formula  symmetry  case  measured  theory  γ [mJ/(mol K²)]
CoNi7  Fm-3m  -  -  PBEsol+DMFT  175.04
MoNi2Al  P4/mmm  -  -  PBEsol+DMFT  9.996
Pd4Ni2Si5Ge3  Cm  -  -  PBEsol+DMFT  9.70
Ni2PdIn2  P3m1  -  -  PBEsol+DMFT  7.990
Zr3FeN(1 1 0) surface  Cmcm  slab thickness = 6.2 Å  -  PBEsol+DMFT  17.950
LuCoBN  P4/nmm  -  -  PBEsol+DMFT  2.960
IrCo7Ni2  C2/m  -  -  PBEsol+DMFT  127.5
B2 TiAl  Pm-3m  -  -  PBEsol+DMFT  7.554
Zr2VAl3  R-3m  +1.2% uniaxial strain along [0001]  -  PBEsol+DMFT  26.340
Cr6N  P-31m  -  -  PBEsol+DMFT  24.759
cobalt monoboride (CoB)  I41/amd  -  CoB (Pnma): Sommerfeld coefficient = 0.66 mJ/(mol K²)  PBEsol+DMFT  4.208
NbPtAl2  Cmmm  -  -  PBEsol+DMFT  4.712
MnGa2Al6  P-62c  -  -  PBEsol+DMFT  7.164
Co2Ni2Cu(10-10) surface  P-3m1  slab thickness = 4.3 Å  -  PBEsol+DMFT  128.45
NbW2CrN2  P4mm  -  -  PBEsol+DMFT  5.274
TiWCSi  R3m  -  -  PBEsol+DMFT  7.696
Ta3V2W  Cmmm  cell parameters taken from Ta3Nb2W  -  PBEsol+DMFT  27.522
RuIr  Pmma  -  -  PBEsol+DMFT  4.348
Ta10IrPd  P-1  -  -  PBEsol+DMFT  19.38
HfV3Ru4  P4/mmm  -  -  PBEsol+DMFT  50.480
Mn2Ni3  R-3m  -3.6% (10-10) biaxial strain  -  PBEsol+DMFT  36.680
NbCo3  R-3m  -  -  PBEsol+DMFT  11.532
V2Ir3In  P4/mmm  -  -  PBEsol+DMFT  17.430
MgRhSi2  Cmcm  -  -  PBEsol+DMFT  2.772
VHf3S4Te4  P3m1  +1.2% shear deformation between [11-20] and [0001]  -  PBEsol+DMFT  20.42
V4ZnC2P  P-6m2  on the lattice of V4AlC2P  -  PBEsol+DMFT  9.416
Mg2CrN3  C2/c  -  -  PBEsol+DMFT  50.574
A15 V3Sn  -  -  -  PBEsol+DMFT  20.436
Co2Ag3Cu3  Amm2  +3% shear deformation between [010] and [001]  -  PBEsol+DMFT  112.64
Cr8InGa  P4/m  +3% shear deformation between [110] and [001]  -  PBEsol+DMFT  26.38
A15 Ti3Ir  Pm-3n  uniaxial [110] strain of +1.5%  Ti3Ir (Pm-3n): Sommerfeld coefficient = 22.48 mJ/(mol K²) (from the heat capacity, on a polycrystal)  PBEsol+DMFT  13.088
Ti4AlC2Se  P-6m2  -  -  PBEsol+DMFT  5.152